Task: estimate the r²SCAN+U result for the random-alloy phase of GdCr0.5Ti0.5O3 [#62].
Answer: mean nearest neighbour distances (Ti–O) 2.04 Å and mean nearest neighbour distances (Cr–O) 2.00 Å

Task: estimate the r2SCAN meta-GGA result for ZrVGe [I4/mmm].
Answer: percent change of axes for 1 percent of volume (a) 0.37 and percent change of axes for 1 percent of volume (c) 0.26

Task: estimate the r2SCAN meta-GGA result for YIrSn [#62].
Answer: shear modulus 36.5 GPa, Young's modulus 100 GPa, Poisson ratio 0.37, density 10.4 g/cm³, hydrostatic bulk modulus 126 GPa and universal anisotropy index 0.90

Q: What does r²SCAN with HSE06 band edges give for Va_Ag in Ba2LaAg5S6 [#12] (site 4i at 0.36 0 0.04)?
A: The transition level above valence band (0/-1) is 0.06 eV and the transition level below conduction band (0/-1) is 2.19 eV.

Q: What does r2SCAN meta-GGA give for Hf2Nb2Au [I4/mmm]?
A: The resistivity times mean free path along worst axis is 17.4 ×10⁻¹⁶ Ω m².

Task: estimate the HSE06 with spin–orbit coupling result for electrons in the conduction band of ZnScF5 [#15].
Answer: highest power factor over relaxation time (with a coefficient of at least 100 microvolt per K, 300 K) 3.4 ×10¹⁰ W/(m K² s)

Task: estimate the r2SCAN meta-GGA result for Ba2HfO4 [#139].
Answer: isochoric specific heat at 298 K 0.290 J/(g K)

Q: What does r²SCAN+U+rVV10 shifted to the HSE06 gap give for Ca2MnSnCl8 [#10]?
A: The refractive index at long wavelengths is 1.85, the electronic permittivity is 3.43, the refractive index at 589 nm is 1.90, the birefringence at long wavelengths is 0.067, the birefringence at 589 nm is 0.074 and the Abbe number is 24.

Task: estimate the HSE06 hybrid DFT result for the random-alloy phase of GdSc0.5Ti0.5O3 [#62].
Answer: theoretical band gap 2.33 eV

Task: estimate the HSE06 with spin–orbit coupling result for holes in cubic double perovskite Sr2GaSbO6.
Answer: Seebeck coefficient at 900 K (doping 1e+18 per cm³) 830 μV/K, Seebeck coefficient at 900 K (doping 1e+19 per cm³) 632 μV/K, Seebeck coefficient at 900 K (doping 1e+20 per cm³) 434 μV/K and Seebeck coefficient at 900 K (doping 1e+21 per cm³) 237 μV/K

Task: estimate the DFT (PBEsol) result for Ni3TeO6 [#146].
Answer: volume 10.2 Å³ per atom
When it is measured, the volume is 10.34 Å³/atom (diffraction).

Task: estimate the r²SCAN with HSE06 band edges result for La_Ba in double perovskite Ba2MgMoO6 (remark: further charges may be stable).
Answer: zero phonon line (hole capture at charge 0) 2.86 eV, relaxation energy (hole capture at charge 0) 0.88 eV, mean phonon energy (hole capture at charge 0) 70 meV, lower bound on the Huang Rhys factor (hole capture at charge 0) 12.5, classical barrier to nonradiative capture (hole capture at charge 0) 1.12 eV and emission peak if radiative (hole capture at charge 0) 1.99 eV